Compound & Space group & System & Functional & γel [mJ/(mol K²)] & experiment \\
\hline
MnP-type nickel monosilicide (NiSi) & Pnma, No. 62 & ε_biax = +3% in the (001) plane & PBEsol+DMFT & 1.246 & unstrained NiSi (Pnma): Sommerfeld coefficient = 1.73 mJ/(mol K²) \\
Pt7Ni2 & P-31m, No. 162 & - & PBEsol+DMFT & 60.372 & - \\
Heusler MgNi2In & Fm-3m & - & PBEsol+DMFT & 6.512 & - \\
ordered Zr0.5Ti0.5Zn2 & F-43m, No. 216 & - & PBEsol+DMFT & 18.963 & - \\
ZrNi2Si2 & I4/mmm, No. 139 & - & PBEsol+DMFT & 6.340 & - \\
Co2Sn2Si & P-3m1 & - & PBEsol+DMFT & 8.600 & - \\
TiW2AlC2 & P63/mmc & - & PBEsol+DMFT & 6.588 & - \\
Sc2Ni3Si & P6_3/mmc, No. 194 & - & PBEsol+DMFT & 8.670 & - \\
TaRh & P2/m, No. 10 & - & PBEsol+DMFT & 5.114 & - \\
ScNiCu & I4mm & (110) surface, 4.5 Å film & PBEsol+DMFT & 2.070 & - \\
PdAuO2 & P63/mmc & - & PBEsol+DMFT & 10.136 & - \\
Hf3MoSi2 & P2/m, No. 10 & - & PBEsol+DMFT & 11.376 & - \\
Ni2SSe2 & R-3m, No. 166 & - & PBEsol+DMFT & 7.980 & - \\
molybdenum triboride (MoB3) & R-3m, No. 166 & - & PBEsol+DMFT & 1.164 & - \\
Ti2CrIr & Fm-3m, No. 225 & - & PBEsol+DMFT & 10.816 & - \\
NiPd2Cu3P6 & R-3, No. 148 & - & PBEsol+DMFT & 10.97 & - \\
CrCo5 & Cmmm & - & PBEsol+DMFT & 37.704 & - \\
anti-CdI2-type dititanium oxide (Ti2O) & - & -3% uniaxial deformation along [1-100], cell otherwise fixed & PBEsol+DMFT & 3.108 & - \\
NbW3(110) surface & Fm-3m, No. 225 & 4.5 Å thick film & PBEsol+DMFT & 8.356 & - \\
ruthenium monosilicide (RuSi) & Immm, No. 71 & - & PBEsol+DMFT & 2.234 & - \\
Mo2SnS6 & P-3m1, No. 164 & - & PBEsol+DMFT & 6.336 & - \\
triiron boride (Fe3B) & I-42m, No. 121 & (100)-plane biaxial strain: -3.6%, cell clamped out of plane & PBEsol+DMFT & 32.560 & - \\
Ti6MoCo5(001) surface & Immm, No. 71 & 12.6 Å thick film & PBEsol+DMFT & 24.06 & - \\
Rh3As2 & P-3m1, No. 164 & - & PBEsol+DMFT & 20.670 & - \\